Calculated properties

compound	space group	system	functional	remark	result	experimental value
LaPt4Zn2Al	R-3m	(10-10) surface, 4.9 Å film	PBEsol	doubtful	electronic DOS in a window of about ±0.2 eV centered on the Fermi energy 0.551 states/eV per atom	-
TiIr	Cmmm	-1.5% biaxial strain in the (001) plane	PBEsol	-	electronic DOS in a window of about ±0.2 eV centered on the Fermi energy 0.768 states/eV per atom; Fermi velocity averaged over the Fermi surface 3.812 10⁵ m/s; elastic strain energy 9.453 meV per atom; ⟨σ∥⟩ (tension positive) -7.066 GPa	-
ScY4La4	I4/mmm	(001) face, 7.6 Å thick film	r2SCAN+SOC	-	electronic DOS in a window of about ±0.2 eV centered on the Fermi energy 1.922 states/eV per atom	-
Ga2AgRh2	P4/mbm	(100) face, 7.1 Å thick film	r2SCAN+D3(BJ)-ATM	-	electronic DOS in a window of about ±0.2 eV centered on the Fermi energy 0.493 states/eV per atom	-
CuPtY2	Fm-3m	-	PBEsol	-	electronic DOS in a window of about ±0.2 eV centered on the Fermi energy 0.626 states/eV per atom; Fermi velocity averaged over the Fermi surface 5.384 10⁵ m/s; arithmetic mean of the Voigt and Reuss shear moduli 38.52 GPa; modulus of elasticity (Hill average) 102.5 GPa; C11 148.0 GPa; C12 77.81 GPa	-
gamma′-trinickel aluminide	Pm-3m	+2% [001] uniaxial strain, lateral dimensions fixed	WC	-	electronic DOS in a window of about ±0.2 eV centered on the Fermi energy 1.079 states/eV per atom; Fermi velocity averaged over the Fermi surface 2.157 10⁵ m/s; spin polarisation of the electronic states near the Fermi level -20.48 %; largest local magnetic moment (spin contribution) 0.162 μ_B	unstrained Ni3Al (cubic Cu3Au type (L1_2), Pm-3m): ordered moment 0.075 μB (for Ni, magnetisation)
Ru2FeCrTa2	C2/m	uniaxial strain ∥ [100]: +1.5%	PBEsol	-	electronic DOS in a window of about ±0.2 eV centered on the Fermi energy 1.054 states/eV per atom; spin polarisation of the electronic states near the Fermi level -12.76 %; largest local magnetic moment (spin contribution) 1.332 μ_B; elastic strain energy 3.071 meV per atom; σ (uniaxial, tension positive) 4.558 GPa	-
SnSiTe3	P-31m	biaxially strained by -0.75% in the (0001) plane	HSE06	-	electronic DOS in a window of about ±0.2 eV centered on the Fermi energy 0.311 states/eV per atom	-
Nb2Ta5	R-3m	on the lattice of Nb2W5	PBEsol	-	electronic DOS in a window of about ±0.2 eV centered on the Fermi energy 1.242 states/eV per atom	-
ZnCu2CdSc4	R-3m	biaxially strained by -1.5% in the (0001) plane	LDA	-	electronic DOS in a window of about ±0.2 eV centered on the Fermi energy 0.944 states/eV per atom	-
UNi2P2	I4/mmm	-	rev-vdW-DF2	doubtful: the average over energy may be far from the value at the Fermi level itself, and can even change the other way	electronic DOS in a window of about ±0.2 eV centered on the Fermi energy 1.272 states/eV per atom	-
AuLuGe	P6_3mc	-	LDA	-	electronic DOS in a window of about ±0.2 eV centered on the Fermi energy 0.212 states/eV per atom	-
MnP-type PtGe	Pnma	+3% biaxial strain in the (001) plane	mBEEF	-	electronic DOS in a window of about ±0.2 eV centered on the Fermi energy 0.228 states/eV per atom; elastic strain energy 22.35 meV per atom; ⟨σ∥⟩ (tension positive) 6.342 GPa	-
RhPt5	P4/mmm	+1.5% biaxial strain in the (001) plane	AM05	-	electronic DOS in a window of about ±0.2 eV centered on the Fermi energy 1.859 states/eV per atom	-
AlCaSi	I4_1md	(100) face, 6.3 Å thick film	r2SCAN	-	electronic DOS in a window of about ±0.2 eV centered on the Fermi energy 0.613 states/eV per atom	-
OsLaGe3	I4mm	(100) face, 4.4 Å thick film	r2SCAN+D3(BJ)	-	electronic DOS in a window of about ±0.2 eV centered on the Fermi energy 0.489 states/eV per atom	-
Ag2RuSc3	P4/mmm	uniaxial strain ∥ [001]: -1%	LAK	-	electronic DOS in a window of about ±0.2 eV centered on the Fermi energy 0.594 states/eV per atom; elastic strain energy 0.590 meV per atom; σ (uniaxial, tension positive) -0.805 GPa	-
MgZr2Ti	P4/mmm	-	r2SCAN	-	electronic DOS in a window of about ±0.2 eV centered on the Fermi energy 0.805 states/eV per atom; Fermi velocity averaged over the Fermi surface 2.796 10⁵ m/s	-
WSi	P2_13	lattice fixed to that of CrSi	MS2	-	electronic DOS in a window of about ±0.2 eV centered on the Fermi energy 0.463 states/eV per atom	-
molybdenum(IV) sulfide (MoS2)	P6_3mc	-	r2SCAN+rVV10	-	electronic DOS in a window of about ±0.2 eV centered on the Fermi energy 0.386 states/eV per atom	-
Pd3IrGe4	Pm	-	PBEsol	-	electronic DOS in a window of about ±0.2 eV centered on the Fermi energy 0.260 states/eV per atom	-
MoPb3O6	C2/m	lattice fixed to that of Ca3MoO6	PBEsol	-	electronic DOS in a window of about ±0.2 eV centered on the Fermi energy 0.062 states/eV per atom	-
HgHfTe2	P3m1	-	LDA	-	electronic DOS in a window of about ±0.2 eV centered on the Fermi energy 0.199 states/eV per atom; Fermi velocity averaged over the Fermi surface 4.149 10⁵ m/s	-
Cu3NiCo	Imm2	-	r2SCAN	-	electronic DOS in a window of about ±0.2 eV centered on the Fermi energy 0.516 states/eV per atom; spin polarisation of the electronic states near the Fermi level -35.17 %; largest local magnetic moment (spin contribution) 2.008 μ_B	-